formula	symmetry	system	functional	remark	result	experiment
Cu$_{2}$CoCl$_{4}$	#121	-	DFT-HSE06	-	magnitude of the largest Co magnetic moment within atomic spheres 2.59 μ_B	-
In$_{2}$GeSe (110)	#122	outermost layer In, subsurface GeSe	r2SCAN+rVV10	-	displacement of surface indium atoms away from the middle of the slab -0.53 Å	-
ordered Rb$_{0.5}$K$_{1.5}$MnF$_{6}$	#115	-	r2SCAN+U	-	E_above_hull 6 meV atom⁻¹; density ρ 3.23 g/cm^3	-
Ba$_{2}$La$_{3}$Si$_{3}$O$_{12}$F	#176	-	r2SCAN shifted to the HSE06 gap	-	photon energy at which the direct absorption coefficient reaches 1 μm⁻¹ 6.83 eV; theoretical absorption edge offset above E$_{g}$ 0.15 eV; photon energy at which the direct absorption coefficient reaches 10 μm⁻¹ 6.99 eV; α$_{direct}$ at λ = 589 nm 0.00 per μm; ideal solar conversion efficiency of a 0.5 micron thick PV cell without phonon-assisted absorption 0.0 %	-
Zr$_{4}$GaC$_{2}$Bi	#187	-	DFT-r2SCAN	-	electronic density of states N(E$_{F}$) with SO coupling 0.30 per eV per atom	-
Cu$_{8}$O$_{7}$	#119	-	DFT-r2SCAN	may be too low, without LO-TO splitting	phonon cutoff frequency 676 1/cm	-
CaCuSn	#187	-	DFT-r2SCAN	-	small-sphere absorption in water over the 400–700 nm range 21 μm²/μm³; small-sphere absorption in water over the 700–1350 nm range 5.2 μm²/μm³	-
scandium monosulfide (100)/orthorhombic perovskite barium titanate (100)	-	-	r2SCAN+rVV10	this method failed a lab check: work of separation	work of separation per unit area 1.54 J m⁻²	-
SrZnSn$_{2}$	#11	-	DFT-r2SCAN	-	strontium electric field gradient (V$_{zz}$) 1.50 ×10²¹ V/m²; electric field gradient asymmetry η at the strontium nucleus 0.80; abs(C$_{Q}$) for Sr 11.1 MHz; highest Sr NQR frequency 1.75 MHz; zinc electric field gradient (V$_{zz}$) -2.61 ×10²¹ V/m²; electric field gradient asymmetry η at the zinc nucleus 0.81	-
CaBiCrO$_{5}$	#14	-	r2SCAN+U	-	bulk modulus 56 GPa	-
ordered Sn$_{0.5}$Ge$_{0.5}$Se$_{2}$	#5	-3% uniaxial strain along [100]	DFT-HSE06	-	min. optical phonon freq. at Γ (imag. as negative) 47.60 1/cm	-
Ba$_{2}$VN$_{3}$	#64	potassium substituting for barium, site 8f at 0 0.06 0.15	r2SCAN with HSE06 band edges	further charges may be stable	no. of unpaired e⁻ (charge 0) 1; no. of unpaired e⁻ (charge -1) 0.00	-
K$_{2}$Ca$_{2}$NpO$_{6}$	#12	-	DFT-r2SCAN	-	m(Np) 1.03 μ_B	-
Li2CeSnCl8	P-1	-	r2SCAN + SOC	-	spin-splitting energy ΔE (VB) 0.00 meV; spin-splitting parameter α of the valence band 0.00 eV Å; spin-orbit-induced spin splitting in the conduction band 0.00 meV; linear spin-splitting coefficient of the conduction band 0.00 eV Å	-
CaPt$_{6}$B$_{4}$	#164	-	DFT-r2SCAN	-	calcium electric field gradient (V$_{zz}$) 2.60 ×10²¹ V/m²; electric field gradient asymmetry η at the calcium nucleus 0.00; abs(C$_{Q}$) for Ca 2.57 MHz; highest Ca NQR frequency 0.551 MHz	-
Ba2HfSe2S2	I4/mmm	holes	r2SCAN + SOC	The undoped crystal's own electrons and holes change the coefficient by 10 μV/K or more up to 10¹⁹ per cm³ at 900 K, and the second set's often at heavier doping and lower temperature too. Those values hang on the gap, and on giving electrons and holes the same relaxation time. r2SCAN usually makes a gap too narrow. HSE06 gives these bands a gap of 1.27 eV	S (900 K, doping 1e+19 cm⁻³) 518 μV K⁻¹; S (900 K, doping 1e+20 cm⁻³) 344 μV K⁻¹; S (900 K, doping 1e+21 cm⁻³) 166 μV K⁻¹	-
AgCu$_{2}$BiSe$_{4}$	#121	-	SevenNet-l3i5 (machine-learned potential)	-	G$_{VRH}$ 9.28 GPa; VRH Young's modulus 26.31 GPa; elastic stiffness coefficient c$_{11}$ 59.16 GPa; elastic stiffness coefficient c$_{12}$ 48.65 GPa; elastic stiffness coefficient c$_{13}$ 49.11 GPa; elastic stiffness coefficient c$_{33}$ 68.14 GPa	-
C12H12F6N2O4Si	P21/c	-	r2SCAN+rVV10	-	mean N Bader volume 13.0 Å^3; mean H Bader volume 4.1 Å^3; mean Si Bader volume 2.3 Å^3; mean C Bader volume 9.1 Å^3; mean O Bader volume 16.7 Å^3; mean F Bader volume 14.6 Å^3	-
Ge$_{3}$Sb$_{4}$O$_{12}$	#220	at 600 K	DFT-r2SCAN	-	cutoff frequency for 50% of the phonon heat transport 34 1/cm	-
MgScZn3	P21/m	neutral Mg-on-Zn antisite (3-fold site), 40-atom cell, from the pure elements	PET-OMAD-S (machine-learned potential)	-	formation enthalpy 0.78 eV	-
CuZn$_{2}$Au$_{3}$Si$_{2}$Te$_{8}$	#81	-	DFT-HSE06	-	formation enthalpy -0.23 eV/atom	-
LuSc$_{3}$S$_{4}$F$_{4}$	#107	+2.25% biaxial strain in the (110) plane	HISS+SOC	-	theoretical bandgap 2.06 eV	-
SmCrB$_{4}$	#55	-	DFT-r2SCAN	-	V/N 10.2 Å³ per atom	-
BaSrHgSn	#129	temperature: 300, bands: hse06, carriers: holes, doping: 19	strained cells' stresses (r2SCAN)	-	longitudinal (P-wave) modulus fed into AMSET 60 GPa	-
aluminium monoxide	#44	-	PET-OMAD-S (machine-learned potential)	without LO-TO splitting	highest-frequency Γ mode without LO–TO splitting 698 1/cm	-
Ag2Au3In	Cmmm	-	DFT-r2SCAN	-	number of 5p electrons per indium atom in filled states 2.4; In 5p-band center vs. E$_{F}$ (occupied states) -4.23 eV	-
Cs$_{2}$Mg$_{3}$S$_{4}$	#72	-	r2SCAN+rVV10 shifted to the HSE06 gap	-	zero-frequency electronic refractive index 1.93; optical permittivity ε$_{opt}$ 3.72; 589 nm refractive index 1.98; zero-frequency electronic birefringence Δn(0) 0.002; optical birefringence at 589 nm 0.002; V-number 26	-
monoclinic Sb1 Si1 Te3	#12	-	HSE06+D3	-	theoretical E$_{g}$ (direct) 0.85 eV; density ρ 5.84 g/cm^3; formation energy ΔE$_{cp}$ relative to the most competing phases 6 meV atom⁻¹	Sb1 Si1 Te3 (R-3): band gap = 0.6 eV (powder, optical absorption edge)
CsCuHgF$_{6}$	#74	-	DFT-r2SCAN	-	E_above_hull 0.0 meV atom⁻¹; cohesive energy E$_{c}$ 3.17 eV/atom; density ρ 5.73 g/cm^3; formation energy with SOC -2.020 eV/atom	-
UPd2Ge2	I4/mmm	(101) surface, ending in half a plane of U over Pd	DFT-r2SCAN	-	local magnetic moment of the topmost U atoms 2.65 μ_B	-
NaAgZrTe3	P21/m	-	r2SCAN+rVV10 shifted to the HSE06 gap	-	zero-frequency electronic refractive index 3.38; optical permittivity ε$_{opt}$ 11.4; 589 nm refractive index 3.87; zero-frequency electronic birefringence Δn(0) 0.499; optical birefringence at 589 nm 0.657; photon energy at which the direct absorption coefficient reaches 1 μm⁻¹ 0.92 eV	-
SiGeS4	I-4	-3% biaxial strain in the (100) plane	DFT-r2SCAN	-	hole effective mass m$_{h}$* harmonically averaged over directions 1.065 m₀; E$_{strain}$ 10.66 meV atom⁻¹; mean in-plane stress σ$_{∥}$ (positive = tensile) -2.493 GPa	-